VRu3 (Pmm2) by MACE-MPA-0 (machine-learned potential) -> volume per atom 13.8 Å3/atom
C5BCl2MnO5 (Fdd2), at 3 GPa by SevenNet-0+D3(BJ) (machine-learned potential) -> volume per atom 14.0 Å3/atom; vs measured: C5BCl2MnO5 (Fdd2) at ambient pressure: volume 17.30 Å³/atom (173 K, diffraction)
AgIrS2 (R-3m) by HSE06 -> volume per atom 19.6 Å3/atom
cadmium beryllium selenide Cd2Be3Se5 (#119) by r2SCAN -> volume per atom 21.4 Å3/atom
AlB3P2Bi2 (#35) by LDA -> volume per atom 17.3 Å3/atom
ordered Ba0.5Sr0.5Cu (#186) by r2SCAN+rVV10 -> volume per atom 32.6 Å3/atom
yttrium scandium zirconium oxide YScZrO5 (#2) by r2SCAN -> volume per atom 12.7 Å3/atom
Fe-Pt-Cu compound FePt2Cu (#139) by r2SCAN -> volume per atom 13.7 Å3/atom
CsZnP (P-6m2), -0.8% uniaxial strain along [1-100] by r2SCAN0+SOC -> volume per atom 28.1 Å3/atom
zirconium nickel platinum germanide Zr4NiPt3Ge4 (#6), under uniaxial strain of -3% in the [010] direction by PET-OMAD-S (machine-learned potential) -> volume per atom 16.3 Å3/atom
HgK2SiSe4 (#121), under uniaxial strain of +1.2% in the [001] direction by vdW-DF2 -> volume per atom 30.5 Å3/atom
ordered Mg0.25Zn0.75O (#215) by r2SCAN -> volume per atom 11.8 Å3/atom
Sr-Y-Ag-Al compound SrY2Ag2Al7 (#166) by r2SCAN -> volume per atom 20.1 Å3/atom
actinium neptunium nitride AcNpN3 (#167) by r2SCAN -> volume per atom 15.5 Å3/atom
B20 CoSi (#198), under uniaxial strain of +2.4% in the [110] direction by GFN1-xTB (tight binding) -> volume per atom 11.6 Å3/atom
silver zinc gallium telluride AgZnGaTe3 (#1) by PBEsol -> volume per atom 29.2 Å3/atom
tin yttrium sulfide SnY4S7 (#164), P = 1.5 GPa by optPBE-vdW -> volume per atom 24.9 Å3/atom
FeAs2O (#26), under uniaxial strain of -3.6% in the [100] direction by r2SCAN+D3(BJ) -> volume per atom 18.8 Å3/atom
Ru-Pt-Ag compound Ru3Pt2Ag (#8), biaxial ε∥ = +0.5%, (001) plane by PBEsol -> volume per atom 14.5 Å3/atom
hafnium zirconium nitride HfZr2N (#5), under uniaxial strain of +1% in the [100] direction by r2SCAN -> volume per atom 18.1 Å3/atom
Sc6RhP2 (P-62m) by r2SCAN+D3(BJ)-ATM -> volume per atom 19.0 Å3/atom
barium aluminum carbide BaAl2C2 (#164) by r2SCAN+SOC -> volume per atom 15.3 Å3/atom
W-Rh compound WRh3 (#194) by r2SCAN -> volume per atom 14.0 Å3/atom; vs measured: volume 14.00 Å³/atom (diffraction)
Ti6CuRhPt4 (Cmmm) by r2SCAN -> volume per atom 15.0 Å3/atom
Ti-Ta-Mo compound TiTa2Mo5 (#139) by EAM (force field) -> volume per atom 16.3 Å3/atom
In4Al3PAs6 (R3m) by PBEsol -> volume per atom 25.4 Å3/atom
yttrium titanium nitride YTiN2 (#166) by HSE03 -> volume per atom 11.6 Å3/atom
proustite (Ag3AsS3) by r2SCAN -> volume per atom 21.7 Å3/atom; vs measured: volume 20.85 Å³/atom (63 K, diffraction)
tin oxide Sn2O3 (#12), biaxial ε∥ = -1%, (001) plane by r2SCAN+D3(BJ) -> volume per atom 15.5 Å3/atom
Ce2Li2O2TeSe (#99) by r2SCAN -> volume per atom 19.8 Å3/atom
Ca3SnSe4 (P4/mmm) by r2SCAN+SOC -> volume per atom 26.5 Å3/atom
BaIBr (#62) by r2SCAN+D3(BJ) -> volume per atom 37.2 Å3/atom